Computed values

ZnSi₂O₅ (space group Cccm)
functional: r2SCAN, of the electrons alone, at long wavelengths
refraction index: 1.540
n_max − n_min: 0.046

TaAlO₄ (space group C2/m)
functional: r2SCAN, of the electrons alone, at long wavelengths
refraction index: 1.910
n_max − n_min: 0.087

scheelite WSrO₄
functional: r2SCAN, of the electrons alone, at long wavelengths
refraction index: 1.828
n_max − n_min: 0.008
observed: refractive index = 1.8719 (at 589 nm, along c)

Na₃SbAs₂F₁₈ (space group P3̄)
functional: r2SCAN, of the electrons alone, at long wavelengths
refraction index: 1.362
n_max − n_min: 0.003

Ra2LuNbO6 (space group Fm-3m)
functional: r2SCAN, of the electrons alone, at long wavelengths
refraction index: 2.141
n_max − n_min: 0.000

Hf₄Rb₈AsF₂₁ (space group P3m1)
functional: r2SCAN, of the electrons alone
refraction index: 1.607
n_max − n_min: 0.258

V₃Sc₂K₃O₁₂ (space group C2/c)
functional: r2SCAN, of the electrons alone, at long wavelengths
refraction index: 1.887
n_max − n_min: 0.054

Li2PbGeO4 (space group I-42m)
functional: r2SCAN, of the electrons alone, at long wavelengths
refraction index: 2.086
n_max − n_min: 0.017

PtK₂S₂ (space group Immm)
functional: r2SCAN, of the electrons alone, at long wavelengths
refraction index: 2.229
n_max − n_min: 0.845

CsLuF4 (space group Cmcm)
functional: r2SCAN, of the electrons alone, at long wavelengths
refraction index: 1.447
n_max − n_min: 0.013

scheelite-type WBaO₄ (space group I4₁/a)
functional: r2SCAN, of the electrons alone, at long wavelengths
refraction index: 1.807
n_max − n_min: 0.000
observed: refractive index = 1.84

CuLiCN₂ (space group Cmme)
functional: r2SCAN, of the electrons alone, at long wavelengths
refraction index: 1.977
n_max − n_min: 0.309

NaBe₂BO₃F₂ (space group P2₁)
functional: r2SCAN, of the electrons alone, at long wavelengths
refraction index: 1.474
n_max − n_min: 0.085

AgY₂LiS₄ (space group C2/m)
functional: r2SCAN, of the electrons alone
refraction index: 2.457
n_max − n_min: 0.158

Ti3O4(OH)4 (space group C2)
functional: r2SCAN, of the electrons alone, at long wavelengths
refraction index: 2.266
n_max − n_min: 0.247

Li₂NaSb (space group Fm3̄m)
functional: r2SCAN, of the electrons alone, at long wavelengths
refraction index: 2.785
n_max − n_min: 0.000